{"formula": "orthorhombic NbVFe", "sg": "Pmmn", "case": "SL with (m, n) = (2, 2)", "xc": "GGA-PBEsol", "bulk modulus [GPa]": 223}
{"formula": "triclinic La4Cu6MnS10 (1-13) surface", "sg": "P-1", "case": "2 S termination above La", "xc": "r²SCAN", "surface energy [J/m2]": 0.72}
{"formula": "rhombohedral MgBeZn2S4", "sg": "R3m", "xc": "HSE", "electron effective mass [m_e]": 0.24}
{"formula": "Rb3LaY2Te6", "sg": "C2/m", "xc": "r2SCAN+rVV10", "energy above hull [meV/atom]": 4, "cohesive energy [eV/atom]": 4.22, "density [g/cm³]": 4.87, "formation energy with spin-orbit coupling [eV/atom]": -1.677}
{"formula": "orthorhombic Ba3Sc(CO3)F7", "sg": "Cmcm", "case": "positive charge carriers (holes)", "xc": "HSE06 + spin-orbit coupling", "remark": "The holes are so heavy that they may hop rather than move in bands, which the calculation assumes", "Seebeck coefficient at 600 K (doping 1e+18 per cm³) [μV/K]": 796, "Seebeck coefficient at 600 K (doping 1e+19 per cm³) [μV/K]": 597, "Seebeck coefficient at 600 K (doping 1e+20 per cm³) [μV/K]": 398, "Seebeck coefficient at 600 K (doping 1e+21 per cm³) [μV/K]": 195}
{"formula": "Al2O3", "sg": "P4/m", "observed": "Al2O3 (corundum, R-3c): highest zone-centre phonon 751 cm⁻¹ (ceramic, Raman backscattering)", "xc": "r2SCAN, harmonic", "lowest optical phonon at Γ (negative if imaginary) by r2SCAN [cm⁻¹]": 80, "highest phonon at Γ without the LO shift by r2SCAN [cm⁻¹]": 894, "lowest phonon among the waves that double the cell (negative if imaginary) by r2SCAN [cm⁻¹]": 59, "most imaginary phonon (negative, or 0 if there is none) by r2SCAN [cm⁻¹]": 0, "top of the phonon spectrum by r2SCAN [cm⁻¹]": 969, "mean phonon frequency by r2SCAN [cm⁻¹]": 489}
{"formula": "monoclinic Sc2WMoC3", "sg": "Cm", "xc": "r²SCAN", "colour CIELAB (L*)": 73, "colour CIELAB (a*)": -1, "colour CIELAB (b*)": 7, "colour CIELAB (C*)": 7}
{"formula": "monoclinic Rb3HClF", "sg": "P2_1/m", "xc": "r2SCAN+rVV10", "formation energy [eV/atom]": -1.80}
{"formula": "hexagonal La2Pd3Al", "sg": "P6_3/mmc", "xc": "r²SCAN", "states at the Fermi level per eV per atom of its element (La 5d)": 0.94, "states at the Fermi level per eV per atom of its element (La 4f)": 0.18, "states at the Fermi level per eV per atom of its element (Pd 4d)": 0.37, "states at the Fermi level per eV per atom of its element (Al 3p)": 1.27}
{"formula": "tetragonal NbMn4P2", "sg": "P4_2/mnm", "xc": "r²SCAN", "colour CIELAB (L*)": 78, "colour CIELAB (a*)": 1, "colour CIELAB (b*)": 0.00, "colour CIELAB (C*)": 1}
{"formula": "rhombohedral Ba8AuAg3", "sg": "R-3m", "case": "neutral gold on the silver site, 24-atom simulation cell", "xc": "HSE", "density of states within about 0.4 eV of the Fermi level [states/eV per atom]": 0.864}
{"formula": "tetragonal Ti3Te2", "sg": "I4/mmm", "xc": "HSE12", "density of states within about 0.4 eV of the Fermi level [states/eV per atom]": 0.435}
{"formula": "orthorhombic HgZn2Te3", "sg": "Imm2", "xc": "r²SCAN", "formation energy [eV/atom]": -0.44}
{"formula": "orthorhombic Fe3Ni2", "sg": "Pmna", "xc": "r²SCAN", "states at the Fermi level per eV per atom of its element (Fe 3d)": 0.51, "states at the Fermi level per eV per atom of its element (Ni 3d)": 0.53}
{"formula": "orthorhombic FeIr5", "sg": "Cmmm", "xc": "r2SCAN + spin-orbit coupling", "magnetic anisotropy constant [MJ/m³]": 5.56, "magnetic anisotropy energy [meV per magnetic atom]": 2.9}
{"formula": "Ba2TaWO6", "sg": "Fm-3m", "xc": "r2SCAN+U", "formation energy [eV/atom]": -3.02}